First-principles data

Q: What does r2SCAN+D3(BJ) give for ditungsten trinitride (#194) (at a pressure of 4.5 GPa)?
A: The lattice constant a is 2.876 Å, the lattice constant c is 14.93 Å, the density is 12.72 g/cm³, the mean distance to the nearest neighbour is 2.038 Å, the shortest distance from W to its first shell of neighbours is 1.997 Å and the longest distance from W to its first shell of neighbours is 2.205 Å.
Experimentally, W2N3 (P63/mmc) at ambient pressure has a = 2.89, c = 15.286 Å.

Q: What does r²SCAN give for F on the N site (F$_{N}$) (next to 2 Hf and 4 Ti) in HfTi$_7$C$_2$N$_2$ (#25) (on 1 of 6 sublattice sites)?
A: The lattice constant a is 3.111 Å, the lattice constant b is 7.048 Å, the lattice constant c is 7.209 Å, the mean distance from the doped site to its 6 nearest neighbours is 2.210 Å and the change in volume per atom is 0.673 %.

Q: What does HSE06 give for CsSnFBr$_2$ (#2)?
A: The lattice constant a is 4.469 Å, the lattice constant b is 8.741 Å and the lattice constant c is 8.883 Å.

Q: What does revTPSS give for double perovskite Cs2NaFeCl6 (Fm-3m)?
A: The lattice constant a is 10.423 Å.
In experiments on it, a = 10.278 Å (30 K, neutron powder diffraction).

Q: What does PBEsol give for Bi$_2$SeO$_6$ (#68)?
A: The lattice constant a is 5.704 Å, the lattice constant b is 15.24 Å, the lattice constant c is 5.720 Å, the density is 7.920 g/cm³ and the mean distance to the nearest neighbour is 1.962 Å.

Q: What does r2SCAN+rVV10 give for Ni$_2$AsI (#160)?
A: The lattice constant a is 3.691 Å, the lattice constant c is 20.40 Å, the density is 6.607 g/cm³, the mean distance to the nearest neighbour is 2.357 Å, the shortest distance from As to its first shell of neighbours is 2.305 Å and the longest distance from As to its first shell of neighbours is 2.310 Å.

Task: estimate the HSE06 result for MgCu$_2$SiSe$_4$ (#31).
Answer: lattice constant a 7.984 Å, lattice constant b 6.835 Å and lattice constant c 6.538 Å
Measurements on it find a = 7.953, b = 6.797, c = 6.507 Å (single crystal, 293 K, single-crystal X-ray diffraction, on the paper's own axes).

Q: What does r²SCAN give for Nb$_5$Te$_4$ (#87) (-0.5% isotropic strain within the (001) plane)?
A: The lattice constant a is 10.32 Å, the lattice constant c is 3.723 Å, the density is 8.165 g/cm³, the mean distance to the nearest neighbour is 2.802 Å, the shortest distance from Nb to its first shell of neighbours is 2.784 Å and the longest distance from Nb to its first shell of neighbours is 3.008 Å.
When unstrained Nb5Te4 (I4/m) is measured, a = 10.231, c = 3.719 Å (diffraction).

Task: estimate the PBE result for Mn3FeB3 (Cmcm).
Answer: lattice constant a 2.993 Å, lattice constant b 7.810 Å and lattice constant c 10.43 Å

Q: What does r²SCAN give for La$_2$CoRh$_2$Ni (#12) (uniaxially strained by -0.8% along [010])?
A: The lattice constant a is 8.945 Å, the lattice constant b is 5.458 Å, the lattice constant c is 5.140 Å, the density is 9.645 g/cm³, the mean distance to the nearest neighbour is 2.730 Å and the shortest distance from Co to its first shell of neighbours is 2.570 Å.

Q: What does r2SCANh give for monoclinic Berthollet's salt?
A: The lattice constant a is 4.639 Å, the lattice constant b is 5.566 Å, the lattice constant c is 6.901 Å and the cell angle β is 107.94 degrees.
Measurements on it find a = 4.657, b = 5.591, c = 7.099 Å (single crystal, single-crystal X-ray diffraction, on the paper's own axes).

Task: estimate the r²SCAN result for W$_5$Mo$_4$ (#139) (uniaxially strained by +3% along [110]).
Answer: lattice constant a 9.585 Å, lattice constant c 3.149 Å, density 14.97 g/cm³, mean distance to the nearest neighbour 2.715 Å, shortest distance from W to its first shell of neighbours 2.715 Å and longest distance from W to its first shell of neighbours 2.791 Å

Q: What does PBEsol give for copper chromium disulfide (#160)?
A: The lattice constant a is 3.466 Å, the lattice constant c is 18.17 Å, the density is 4.734 g/cm³, the mean distance to the nearest neighbour is 2.265 Å and the shortest distance between two atoms is 2.186 Å.
In experiments on it, a = 3.473, c = 18.616 Å (4 K, diffraction).

Q: What does r²SCAN give for K2PdSe2 (Immm)?
A: The lattice constant a is 3.770 Å, the lattice constant b is 7.428 Å, the lattice constant c is 9.680 Å, the density is 4.197 g/cm³, the mean distance to the nearest neighbour is 2.845 Å and the mean distance from Se to its 2 nearest neighbours is 2.499 Å.

Task: estimate the r²SCAN result for Pt on the Ni site (Pt$_{Ni}$) (site 1 of 2) in trilayer nickelate La-438 (on 1 of 6 sublattice sites).
Answer: lattice constant a 3.986 Å, lattice constant c 26.40 Å, mean distance from the doped site to its 4 nearest neighbours 2.036 Å and change in volume per atom 2.513 %

Task: estimate the r2SCAN+D3(BJ) result for Nb2Se (P4/nmm) (+1% biaxial strain in the (001) plane).
Answer: lattice constant a 3.416 Å, lattice constant c 9.773 Å, density 7.712 g/cm³, mean distance to the nearest neighbour 2.713 Å, shortest distance from Nb to its first shell of neighbours 2.670 Å and longest distance from Nb to its first shell of neighbours 3.416 Å

Q: What does PBEsol give for Ba on the Sr site (Ba$_{Sr}$) in Sr$_2$Pt$_4$GaAl$_3$ (#21) (on 1 of 6 sublattice sites)?
A: The lattice constant a is 6.247 Å, the lattice constant b is 6.246 Å, the lattice constant c is 10.04 Å, the mean distance from the doped site to its 18 nearest neighbours is 3.421 Å and the change in volume per atom is 0.886 %.

Task: estimate the r²SCAN result for Ga$_6$AlN$_3$As$_4$ (#44).
Answer: lattice constant a 3.683 Å, lattice constant b 3.686 Å, lattice constant c 35.52 Å, density 5.421 g/cm³ and mean distance to the nearest neighbour 2.202 Å

Q: What does r²SCAN give for Cu$_4$SnGeTe$_6$ (#8) (uniaxially strained by -1% along [010])?
A: The lattice constant a is 7.424 Å, the lattice constant b is 12.70 Å, the lattice constant c is 7.424 Å, the density is 6.065 g/cm³, the mean distance to the nearest neighbour is 2.582 Å and the shortest distance from Sn to its first shell of neighbours is 2.760 Å.

Q: What does rVV10 give for anti-CdCl2-type yttrium hypocarbide?
A: The lattice constant a is 3.625 Å and the lattice constant c is 18.290 Å.
When it is measured, a = 3.625, c = 17.964 Å (diffraction).

Q: What does HSE06 give for Ti on the Mg site (Ti$_{Mg}$) in bridgmanite (magnesium metasilicate) (on 1 of 8 sublattice sites)?
A: The lattice constant a is 4.931 Å, the lattice constant b is 6.891 Å, the lattice constant c is 4.806 Å, the mean distance from the doped site to its 8 nearest neighbours is 2.251 Å and the change in volume per atom is 1.009 %.

Q: What does r²SCAN give for N on the C site (N$_{C}$) (5-fold site) in dimagnesium tricarbide (#12) (on 1 of 36 sublattice sites)?
A: The lattice constant a is 4.712 Å, the lattice constant b is 4.663 Å, the lattice constant c is 5.112 Å, the mean distance from the doped site to its nearest neighbour is 1.284 Å and the change in volume per atom is 0.065 %.

Q: What does r²SCAN give for Te substituting for S in CaAg2GaS4 (I-42m) (1 in 16)?
A: The lattice constant a is 6.937 Å, the lattice constant c is 7.147 Å, the mean distance from the doped site to its 3 nearest neighbours is 2.696 Å and the change in volume per atom is 2.860 %.

Task: estimate the r²SCAN result for CsCl-type CaPd (Pm-3m).
Answer: lattice constant a 3.510 Å, density 5.628 g/cm³, mean distance to the nearest neighbour 3.039 Å and mean distance from Ca to its 8 nearest neighbours 3.039 Å
Experimentally, CaPd (Pm-3m) has a = 3.518 Å (cP2).